First-principles data

Task: estimate the r2SCAN result for WMo11 (space group Immm) (+3.6% shear strain between [001] and [010]).
Answer: nearest-neighbor distance averaged over all atoms 2.685 Å, distance from tungsten to the closest atom in its first coordination shell 2.691 Å and longest W bond length in the first coordination shell 2.779 Å

Task: estimate the r2SCAN+rVV10 result for Y2CaPo4 (space group P2/m).
Answer: D(E_F) with spin-orbit interaction 0.01 per eV per atom

Q: What does r2SCAN give for the (001) surface of AgCuHgSiSe4 (space group I-4) (ending in Ag (out of AgCu) over 2 Se, from the bulk band edges)?
A: The valence band maximum below the vacuum level is 4.84 eV.

Task: estimate the r2SCAN+U result for VMnBaF7 (space group C2/c).
Answer: barium electric field gradient (V_zz) -10.8 ×10²¹ V/m², Ba-site field-gradient asymmetry parameter 0.74, Ba quadrupolar coupling constant C_Q (absolute value) 61.7 MHz, position of the highest-frequency peak in the barium NQR spectrum 33.5 MHz, manganese electric field gradient (V_zz) -3.59 ×10²¹ V/m² and Mn-site field-gradient asymmetry parameter 0.87

Q: What does r2SCAN give for TiVGa2 (space group P4/mmm)?
A: The plasma frequency is 3.73 eV, the RMS Fermi velocity is 4.21 ×10⁵ m/s, the electrical resistivity times electron MFP is 16.2 ×10⁻¹⁶ Ω m², the lowest Drude plasma frequency is 3.47 eV, the ħω_p (max) is 4.22 eV and the electrical resistivity times electron mean free path (ρ·λ) for transport along the best axis is 13.9 ×10⁻¹⁶ Ω m².

Task: estimate the HSE06 result for Mg on Cu's site in Cu2In2TeS3 (space group C2).
Answer: (+/0) defect level above the top of the valence band 1.03 eV and (+/0) defect level below the bottom of the conduction band 0.01 eV

Task: estimate the r2SCAN with HSE06 band edges result for S_{i} in CdMg2S3 (space group Fdd2).
Answer: free-to-bound emission linewidth at room temperature (electron capture in charge state +1) 0.40 eV

Q: What does r2SCAN with the coupling to phonons give for Zr2CuSi4 (space group Cmcm)?
A: The r2SCAN Sommerfeld coefficient is 5.37 mJ/(mol K²).

Q: What does HSE06 give for In2Si2O7 (space group C2/m)?
A: The 300 K lattice thermal conductivity (LTC) along a from the Peierls–Boltzmann equation using HSE06 is 8.53 W/m-K, the HSE06-BTE κ_l ∥ b at room temperature is 7.97 W/m-K, the lattice thermal conductivity along the c axis at room temperature (BTE, HSE06) is 10.43 W/m-K, the phonon mean free path at 50% cumulative lattice thermal conductivity at room temperature (BTE, HSE06) is 50.3 nm, the average isotopically pure lattice thermal conductivity at room temperature (BTE, HSE06) is 9.07 W/m-K and the Γ_4ph/Γ_total of heat-carrying modes (300 K, BTE, HSE06) is 10.6 %.

Q: What does r2SCAN+SOC give for a neutral Si-on-Mo antisite (site 1 of 2) in Nb2Mo3Si10 (space group Fmmm) (45-atom cell, from the pure elements) (remark: doubtful: it includes the strain energy of another functional's geometry)?
A: The formation energy E_f is 4.31 eV.

Q: What does r2SCAN give for PdAg2Cl6 (space group Pnnm)?
A: The silver electric field gradient (V_zz) is 2.07 ×10²¹ V/m² and the Ag-site field-gradient asymmetry parameter is 0.55.

Q: What does r2SCAN give for Au deposited on α-Ga2O3(0001)?
A: The interfacial energy σ is 1.55 J/m2.

Task: estimate the r2SCAN result for Nb2CCl2 MXene (space group P-3m1).
Answer: volume 17.8 Å³ per atom

Q: What does r2SCAN give for Sc4TiIn5 (space group P4/mmm)?
A: The shear modulus of elasticity is 48.8 GPa, the tensile modulus is 121 GPa, the Poisson's ratio is 0.24, the crystallographic density D_x is 6.16 g/cc, the hydrostatic bulk modulus is 76.2 GPa and the universal anisotropy factor A_U is 0.30.

Q: What does rev-vdW-DF2 give for NaIn2GaI4 (space group P2/m) (+1.5% uniaxial strain along [001], other dimensions held)?
A: The E(ε) − E(0) is 0.741 meV/atom and the σ (uniaxial, tension positive) is 0.394 GPa.

Task: estimate the r2SCAN+rVV10 result for La3AsS6 (space group Cmc21).
Answer: c-axis hole effective mass 0.72 m₀, hole effective mass along a 2.5 m₀ and hole effective mass along b 3.2 m₀

Q: What does r2SCAN give for PdHf3 (space group Cmcm)?
A: The magnetic moment per atom is 0.00 μB per atom.

Task: estimate the r2SCAN result for Al2AgIr2CoTi2 (space group P-4m2).
Answer: size of the spin moment per cobalt atom with spin-orbit interaction included 1.63 μ_B

Task: estimate the r2SCAN+SOC result for electrons in inverse spinel Mg2SnO4 (space group Imma).
Answer: maximum power factor per unit relaxation time (PF/τ) at room temperature 2.4 ×10¹⁰ W/(m K² s), maximum power factor per unit relaxation time (PF/τ) at 600 K 6.6 ×10¹⁰ W/(m K² s) and maximum power factor per unit relaxation time (PF/τ) at 900 K 12 ×10¹⁰ W/(m K² s)

Q: What does PBEsol give for Zn_{Mg} in InZr2Mg (space group P4/mmm) (1 in 8)?
A: The substitutional energy is -0.34 eV.

Task: estimate the r2SCAN+U result for dicesium neptunate (space group I4/mmm).
Answer: cesium electric field gradient (V_zz) 0.52 ×10²¹ V/m², Cs-site field-gradient asymmetry parameter 0.00, Cs quadrupolar coupling constant C_Q (absolute value) 0.043 MHz and position of the highest-frequency peak in the cesium NQR spectrum 0.009 MHz

Q: What does r2SCAN give for a (110) slab of Zr8ZnN4 (space group I4/m)?
A: The surface formation energy is 1.85 J/m2.

Task: estimate the r2SCAN result for AgHf4S8 (space group F-43m).
Answer: D(E_F) with spin-orbit interaction 0.29 per eV per atom

Q: What does r2SCAN+rVV10 give for dipotassium magnesium dicarbonate (space group R-3m)?
A: The lattice parameter a is 5.142 Å and the c-axis lattice parameter is 16.901 Å.
In the lab, it shows a = 5.154, c = 17.288 Å (single crystal, synchrotron single-crystal XRD).

Q: What does r2SCAN give for Sn4Zn3MgBa2 (space group P-4m2)?
A: The reflectance (λ = 450 nm) is 58 %, the reflectance (λ = 550 nm) is 53 %, the reflectance (λ = 633 nm) is 49 % and the reflectance (λ = 650 nm) is 48 %.

Q: What does r2SCAN+rVV10 give for C6H16Br6N4O4Re (space group P-1)?
A: The stiffness coefficient c44 is 8.2 GPa, the stiffness coefficient c55 is 8.8 GPa, the stiffness coefficient c66 is 10.1 GPa, the stiffness coefficient c14 is -1.2 GPa, the stiffness coefficient c15 is -5.9 GPa and the stiffness coefficient c16 is -1.8 GPa.

Q: What does r2SCAN+rVV10 with HSE06 band edges give for pyrochlore Gd2Ti2O7(100) with a cubic BaTe(100) overlayer (remark: 4f levels left out)?
A: The VBO (BaTe − Gd2Ti2O7) is 2.67 eV and the CBO (BaTe − Gd2Ti2O7) is 0.219 eV.

Q: What does r2SCAN+U and HSE06 give for AlFeTeO6 (space group P-31c)?
A: The total (electronic + ionic) dielectric constant is 15.3.

Q: What does MS-B86bl give for Zn2WZr5 (space group I4/mmm)?
A: The theoretical energy band gap is 0.00 eV.

Q: What does PBEsol give for Ag3POTe3 (space group Cm)?
A: The E_f is -0.20 eV atom⁻¹.

Task: estimate the r2SCAN result for Pd3NiSi4 (space group P21/m).
Answer: room-temperature resistivity 17.0 μΩ·cm

Q: What does r2SCAN give for In2Cu2Ba3O5Se2 (space group I4/mmm)?
A: The magnetic moment per atom is 0.00 μB per atom.